DFT results

Li2AuTl [F-43m], p-type transport / r2SCAN with spin–orbit coupling (remark: The undoped crystal's own electrons and holes change the coefficient by 10 μV/K or more up to 10²¹ per cm³ at 300 K, up to 10²¹ at 600 K and up to 10²¹ at 900 K, and the second set's often at heavier doping and lower temperature too. Those values, of which some even have their sign reversed, hang on the overlap, and on giving electrons and holes the same relaxation time. r2SCAN can close a real gap. HSE06 gives these bands no gap) / thermoelectric power at 900 K and a carrier density of 1e+18 cm⁻³ -1 uV/K / thermoelectric power at 900 K and a carrier density of 1e+19 cm⁻³ -1 uV/K / thermoelectric power at 900 K and a carrier density of 1e+20 cm⁻³ -1 uV/K / thermoelectric power at 900 K and a carrier density of 1e+21 cm⁻³ -2 uV/K
Sr5Ag2N [Fmmm] / r2SCAN+rVV10 (remark: elastically unstable) / elastic tensor component C11 61.7 GPa / elastic tensor component C12 17.5 GPa / elastic tensor component C13 18.1 GPa / elastic tensor component C22 24.4 GPa / elastic tensor component C23 6.7 GPa / elastic tensor component C33 55.7 GPa
Mg2(SeO3)F2 [Pnma], V_{F} / HSE06 (remark: further charges may be stable) / charge-state transition level (0/+1) referenced to the VBM 5.05 eV / donor ionization energy (0/+1) 1.76 eV / acceptor ionization energy (-1/0) 5.33 eV / charge-state transition level (-1/0) under the CBM 1.48 eV
Rb3Sr2PuO6 [C2/m] / r2SCAN+U / mean atoms-in-molecules (AIM) basin volume for Rb 24.6 Å³ / mean atoms-in-molecules (AIM) basin volume for Sr 17.4 Å³ / mean atoms-in-molecules (AIM) basin volume for Pu 15.2 Å³ / mean atoms-in-molecules (AIM) basin volume for O 16.6 Å³
Ru3Co3Ni2Al4 [P2/m], (100) surface, 12.1 Å film / r2SCAN (remark: doubtful) / surface energy per unit area 2.18 J/m²
DyCrTeO6 [P-31c], at 300 K / r2SCAN+U / lattice thermal conductivity κL of an individual 100 nm crystallite along the a axis 7.7 W m-1 K-1 / phonon thermal conductivity in the b direction inside one 100 nm grain 7.7 W m-1 K-1 / intragrain lattice thermal conductivity along c for a grain size of 100 nm 6.1 W m-1 K-1
VRuP [P-62m] / r2SCAN with spin–orbit coupling / Ru orbital moment for magnetization along the a axis 0.004 μB / Ru orbital moment for magnetization along [120] -0.001 μB
W2Fe5AlB2 [P4/mbm] / r2SCAN / nearest-neighbour Fe–B distance 2.02 Å / nearest-neighbour Fe–Al distance 2.42 Å / nearest-neighbour W–B distance 2.44 Å
UMo2O8 [Pban] / r2SCAN+U / volume per atom 13.9 Å^3/atom; vs expt.: UMo2O8 (Pbca): volume = 15.85 Å³/atom (diffraction)
Sr2ScRh4Sb3 [P-4m2] / r2SCAN / DOS at EF 0.47 per eV per atom
Ba2BiMnSe5 [Cmc21] / HSE06 / theoretical energy gap for one spin direction 2.32 eV
LaMg3As3 [P63/mmc] / r2SCAN+rVV10 / heat of formation -1.06 eV atom⁻¹
Y6CoS5 [C2/m] / r2SCAN / elastic tensor component C46 14.3 GPa
VPd6Cu5 [Cmmm], (010)-oriented surface, 17.5 Å film / HSE06 / DOS near EF (about ±0.2 eV) 0.359 states/eV per atom
FeP3O9 [P212121] / r2SCAN+U / E_above_hull 8 meV/atom / density 3.19 g/cm³; vs expt.: FeP3O9 (amorphous): density = 2.8 g/cm³ (melt-quenched glass)
Ag3Sn (001) on TlF3 (010) / r2SCAN+rVV10 with HSE06 band edges (remark: this method failed a lab check: a barrier's change between two metals on one substrate) / ΦBn -0.918 eV / ΦBp 4.16 eV
CdInPSe [R3m] / r2SCAN+rVV10 / conduction-band density-of-states effective mass 0.082 m_e / conduction band effective density of states Nc at room temperature 5.9e+17 cm⁻³ / energy offset of the second conduction band from the first 1.26 eV / hole effective mass 0.54 m_e / valence-band density-of-states effective mass 1.2 m_e / Nv at room temperature 3.5e+19 cm⁻³
K2MgHfTe4 [P2/m] / r2SCAN+rVV10 shifted to the HSE06 gap / n∞ 2.78 / optical dielectric constant 7.74 / 589 nm refractive index 3.42 / Δn(λ → ∞) 0.462 / birefringence (λ = 589 nm) 0.925 / photon energy at which the direct absorption coefficient reaches 1 μm⁻¹ 1.06 eV
Sr3Ge2Si2 [Immm] / r2SCAN / unscreened plasma energy of the conduction electrons 3.31 eV / minimum Drude plasma frequency over polarization directions 2.30 eV / lowest plasmon energy ħω_pl 1.63 eV / width of the transparency window above the plasmon 0.00 eV / solar absorptance of an opaque sample 57 % / visible light transmission (VLT) through a 10 nm film 53 %
Cu2WS4 (001)/BaSrTi2O6 (110) [perovskite (100)] / r2SCAN+rVV10 with HSE06 band edges / valence band offset Ev(Cu2WS4) − Ev(BaSrTi2O6) 0.15 eV / conduction band offset Ec(Cu2WS4) − Ec(BaSrTi2O6) -0.85 eV
CaClI [C2/m], at 1.5 GPa / PBEsol+D3 / lowest zone-center optical phonon frequency (negative if imaginary) 40.41 cm-1
Zr3NbBi [C2/m] / r2SCAN / mean atoms-in-molecules (AIM) basin volume for Zr 19.7 Å³ / mean atoms-in-molecules (AIM) basin volume for Nb 24.3 Å³ / mean atoms-in-molecules (AIM) basin volume for Bi 31.1 Å³
Mn2FeO5 [Cmcm] / r2SCAN+U / local magnetic moment on Mn 3.02 μB / local magnetic moment on Fe -3.87 μB
a-In2O3, Sb_{In} / HSE06 (remark: this method failed its lab check; a learned potential made the glass; often metastable) / standard deviation over sites of the +2/0 transition level above the valence band edge 0.20 eV